Computed values

Q: What does r2SCAN meta-GGA give for EuMo6S8 in R-3?
A: The Mo quadrupolar coupling magnitude is 1.72 MHz and the highest-frequency Mo NQR line is 0.468 MHz.

Task: estimate the r2SCAN meta-GGA result for UH₈C₆O₆ in No. 2.
Answer: volume 11.2 Å³/atom
When it is measured, the volume is 10.54 Å³/atom (293 K, diffraction).

Task: estimate the r2SCAN meta-GGA result for AgRuO$_4$F in C2/m.
Answer: hole mass m$_h$ at 2 degrees from [101] 0.51 m0 and hole mass m$_h$ at 7 degrees from [10$\bar{1}$] 32 m0

Task: estimate the r2SCAN+rVV10 result for CaY2P in R-3m.
Answer: free-carrier plasma energy without interband screening 2.33 eV, minimum unscreened ħω_p over polarizations 1.85 eV, lowest bulk plasmon energy 6.26 eV, Q$_{LSP}$ (−ε′/ε″) at 633 nm 0.32, percentage of solar radiation absorbed by an opaque slab 55 % and T$_{lum}$ (film thickness 10 nm) 60 %

Q: What does r2SCAN meta-GGA give for the (110) Pb$_2$ZrTiO$_6$ surface in P4mm (outermost layer a half layer of Pb$_2$O$_2$, subsurface ZrTiO$_4$)?
A: The mean in-plane tensile surface stress is 1.4 N/m.

Q: What does r2SCAN+U give for RuNiSr₂O₆ in No. 128?
A: The Bader volume averaged over Sr sites is 15.6 Å^3, the Bader volume averaged over Ni sites is 8.1 Å^3, the Bader volume averaged over Ru sites is 9.0 Å^3 and the Bader volume averaged over O sites is 12.0 Å^3.

Task: estimate the r2SCAN+rVV10 result for C$_{12}$H$_{26}$Cl$_2$N$_2$O$_2$ in P$\bar{1}$.
Answer: electron DOS effective mass 2.8 m0, conduction-band effective DOS at room temperature 1.1e+20 cm^-3, energy difference between the first and second conduction bands 0.30 eV, hole effective mass m$_h$* 7.7 m0, effective hole mass for density of states calculations 7.5 m0 and VB effective density of states at room temperature 5.1e+20 cm^-3

Q: What does r2SCAN meta-GGA give for antiperovskite Mn3ZnN in Pm-3m (remark: metallic, and in good metals electrons carry most of the heat)?
A: The B/G ratio is 1.67, the longitudinal sound velocity is 5.99 km/s, the S-wave velocity V$_S$ is 3.46 km/s, the mean sound velocity v$_m$ is 3.84 km/s, the Debye temp. is 496 K and the minimum lattice thermal conductivity is 1.4 W m-1 K-1.

Task: estimate the r2SCAN meta-GGA result for Cu$_{10}$Si$_3$ in P6$_3$/m.
Answer: Bader volume averaged over Cu sites 11.2 Å^3 and Bader volume averaged over Si sites 14.1 Å^3

Task: estimate the r2SCAN meta-GGA result for Hf$_3$Zr$_3$Ni$_2$ in Amm2.
Answer: calculated bandgap energy 0.00 eV

Task: estimate the HSE06 hybrid DFT result for a Zn-for-Y substitution (Zn$_{\mathrm{Y}}$) in C-type Y$_2$O$_3$ (remark: some electrons of Zn_Y(-3) may be the host's own).
Answer: net spin moment at charge -3 0 μ_B

Task: estimate the r2SCAN meta-GGA result for InZrN in Pnma.
Answer: magnetization M 0.00 Bohr magnetons per atom

Q: What does HSE06 hybrid DFT give for RbNpCl$_6$ in P$\bar{3}$1c?
A: The calculated E$_g$^dir is 2.73 eV.

Task: estimate the r2SCAN+rVV10 result for BiInSn$_2$Br$_8$ in P$\bar{1}$.
Answer: convex hull distance ΔE$_{hull}$ 87 meV/atom, cohesive energy (E$_{coh}$) 2.75 eV/atom, mass per unit volume 4.66 g/cm3 and E$_{form}$ (SOC) -0.718 eV/atom

Q: What does r2SCAN meta-GGA give for ZrInAl2 in P4/mmm?
A: The Bader volume averaged over Zr sites is 16.8 Å^3, the Bader volume averaged over In sites is 23.5 Å^3 and the Bader volume averaged over Al sites is 17.4 Å^3.

Task: estimate the r2SCAN + SOC result for p-type carriers in HgCd$_4$Se$_5$ in R3m (remark: The undoped crystal's own electrons and holes change the coefficient by 10 μV/K or more up to 10¹⁸ per cm³ at 600 K and up to 10¹⁹ at 900 K, and the second set's often at heavier doping and lower temperature too. Those values, of which some even have their sign reversed, hang on the gap, and on giving electrons and holes the same relaxation time. r2SCAN usually makes a gap too narrow. HSE06 gives these bands a gap of 0.86 eV).
Answer: (S²σ/τ)_max at room temperature subject to abs(S) ≥ 100 μV/K 2.8 ×10¹⁰ W/(m K² s) and (S²σ/τ)_max at T = 600 K subject to abs(S) ≥ 100 μV/K 10 ×10¹⁰ W/(m K² s)

Q: What does r2SCAN meta-GGA give for Ba$_3$Ag$_4$Al$_7$ in C2/m?
A: The elastic constant C$_{44}$ is 33.7 GPa, the elastic constant C$_{55}$ is 13.1 GPa, the elastic constant C$_{66}$ is 29.8 GPa, the elastic constant C$_{15}$ is 10.0 GPa, the elastic constant C$_{25}$ is 3.9 GPa and the elastic constant C$_{35}$ is -2.5 GPa.

Q: What does r2SCAN+rVV10 give for Hg$_3$Te$_2$I$_2$ in C2/c?
A: The energy spacing of the two uppermost valence bands is 0.00 eV.

Task: estimate the r2SCAN meta-GGA result for Ag/Os.
Answer: specific interface energy σ$_{int}$ 1.76 J m-2 and work of separation W$_{sep}$ 2.37 J m-2

Task: estimate the Meep, on r2SCAN result for CaRe4Si2 in P42/mnm.
Answer: contrast for dense lines and spaces on the mask 94.8 % and two-pitch best-focus delta of the mask 6.7 nm

Task: estimate the GGA-PBEsol result for TiPd$_3$ in I4/mmm (keeping the VPd$_3$ lattice).
Answer: calculated bandgap energy 0.00 eV

Task: estimate the r2SCAN+rVV10 result for HfO$_2$-BaO-ZrO$_2$ glass (molar ratio 53:35:12) (remark: a learned potential made the glass).
Answer: high-frequency relative permittivity (ε$_∞$) 3.81 and static dielectric constant 17.0

Task: estimate the r2SCAN+rVV10 shifted to the HSE06 gap result for Sr$_3$Ga$_2$P$_4$ in Pnnm.
Answer: calculated offset of the absorption onset above the band gap 0.27 eV, E$_{onset}$ (direct absorption, α = 10/μm) 2.84 eV, direct absorption coefficient at 589 nm 5.1 per μm and ideal PCE at 0.5 μm absorber thickness (direct transitions only) 27.0 %

Q: What does r2SCAN with HSE06 band edges give for a Li-for-Mg substitution (Li$_{\mathrm{Mg}}$) in Ca$_3$MgO$_4$ in Cmmm (defect formation energy minimized over growth conditions) (remark: further charges may be stable)?
A: The E$_{form}$ (E$_F$ at midgap) is -0.94 eV.